Calculated properties

Nb4RuP (I422)
functional: r2SCAN
density: 8.50 g/cm^3
formation energy with respect to competing phases: 87 meV/atom
E_coh: 6.42 eV atom⁻¹
total DOS at the Fermi energy: 0.84 per eV per atom

Sr2CaMgSn2 (P2_1/m, no. 11)
functional: HSE06
calculated band gap: 0.13 eV

Sn3Se2S4 (P-3m1, no. 164), temperature: 300
functional: Boltzmann equation in r²SCAN+rVV10
average κ_L at room temperature (BTE, r2SCAN): 8.21 W m-1 K-1
lattice thermal conductivity along the least conductive direction at room temperature (BTE, r2SCAN): 0.48 W m-1 K-1
ratio of the largest to the smallest principal lattice thermal conductivity at room temperature in r2SCAN with van der Waals interactions: 25.0
r2SCAN+vdW average phonon linewidth-to-frequency ratio at room temperature: 1.9 %
proportion of κ_L due to wave-like phonon tunnelling at room temperature (Boltzmann equation, r2SCAN): 2 %

NaNCO (R3m, no. 160)
functional: LDA
volume: 13.0 Å3/atom
lab value: volume = 13.93 Å³/atom (diffraction)

Li7Sn3Te3I7 (P4/mmm, no. 123)
functional: r²SCAN+rVV10
density: 4.80 g/cm^3
formation energy with respect to competing phases: 29 meV/atom
E_coh: 2.98 eV atom⁻¹

KYS2 (R-3m)
functional: r2SCAN
directionally averaged hole effective mass (harmonic mean): 0.602 m₀

titanium niobium oxide (C2/m, no. 12)
functional: r2SCAN
ΔE_f: -3.00 eV atom⁻¹

YNiC2 (Amm2, no. 38)
functional: r²SCAN+rVV10
spin polarization P of the electric current (P < 0 for minority spin): 0.0 %
v_F (rms): 4.26 10⁵ m/s
minimum plasma frequency over all directions: 1.91 eV
bulk resistivity times mean free path, ρ_0λ: 20.9 10⁻¹⁶ Ω m²
ρ_0λ along the optimal transport axis: 10.2 10⁻¹⁶ Ω m²
ρ_0λ along the worst transport axis: 60.5 10⁻¹⁶ Ω m²